Simulation summary

crystal, symmetry, theory, computed VBM–CBM gap [eV], experiment
Ca6Pt3Ag, "P21/m, monoclinic", DFT (r2SCAN), 0.00, -
RhCdBi, "F-43m, cubic", r²SCAN+rVV10, 0.00, -
zirconium trisulphide, "P21/m, monoclinic", DD-r²SCANH with spin-orbit coupling, 2.29, "optical gap = 2.2 eV (ZrSe3 type, optical absorption)"
Ag2InGaSe4, "I-4, tetragonal", GW (G0W0@r²SCAN), 2.35, "AgGa0.5In0.5Se2 (alloy, I-42d): band gap = 1.4 eV (optical transmission edge)"